formula; symmetry; case; method; remark; result; expt.
Sr₃CaCu₂O₆; Cm; -; r²SCAN and HSE06; -; "position of the strongest infrared absorption band 339 1/cm; integrated molar absorption coefficient of the strongest IR band 1000 km/mol; sum of infrared (IR) band intensities 6688 km/mol; maximum polar-mode LO frequency ω_LO 639 1/cm"; -
C₄H₃₂N₂O₂₀P₄Zn; P1̄; -; r²SCAN+rVV10; -; "Zn quadrupolar coupling constant C_Q (absolute value) 8.60 MHz; highest Zn NQR frequency 2.51 MHz"; -
LaFeO₃(110) (Pnma) covered by Ta₂O₅(100) (C2/c); -; -; r²SCAN+rVV10; -; "work per unit area to separate the interface into two free surfaces 1.91 J m⁻²; shortest nearest-neighbour distance across the interface 1.93 Å; interface dipole 2.29 eV"; -
Sr₆Sb₂AsP; P2₁/c; -; r²SCAN and r²SCAN+rVV10; -; static dielectric constant ε_0 18.1; -
I4/mmm TiAl3(101) on Imma BaAg2(011); -; -; r²SCAN+rVV10; -; "work per unit area to separate the interface into two free surfaces 1.77 J m⁻²; shortest nearest-neighbour distance across the interface 2.54 Å; contact potential difference Φ(TiAl₃) − Φ(BaAg₂) 2.20 eV"; -
face-centered cubic Pt; -; -; r²SCAN+rVV10; -; volume per atom 15.1 Å^3/atom; volume 15.09 Å³/atom (diffraction)
K₂LiAsS₄; Fddd; -; r²SCAN+rVV10; -; "energy above hull (E_hull) 68 meV/atom; cohesive energy 3.32 eV atom⁻¹; calculated density 2.27 g/cm^3"; -
Na2PbI4; Cmmm; Na vacancy, in the growth that favours it most; r²SCAN+rVV10 with HSE06 band edges; further charges may be stable; defect formation energy at the valence band maximum (q = -1) 2.17 eV; -
Na₃SmBr₆; R3̄; substitutional Hf on the Sm site, optimal growth conditions for forming the defect; r²SCAN+rVV10 with HSE06 band edges; -; "defect formation energy at the valence band maximum (q = +1) -3.17 eV; defect formation energy at the valence band maximum (q = 0) 0.73 eV; defect formation energy at the valence band maximum (q = -1) 6.02 eV"; -
Y₄Ge₂N; I4/mmm; (001) surface plane, 15.1 Å slab; HSE06 hybrid DFT; doubtful: it includes the strain energy of another functional's geometry; surface energy γ 0.85 J m⁻²; -
Sr₃InRuO₆; R3̄c; -; HSE06 hybrid DFT; -; calculated smallest direct gap 1.82 eV; -
FrNiTiOF₅; Imma; -; r²SCAN+U; -; electron band mass 2.00 m0; -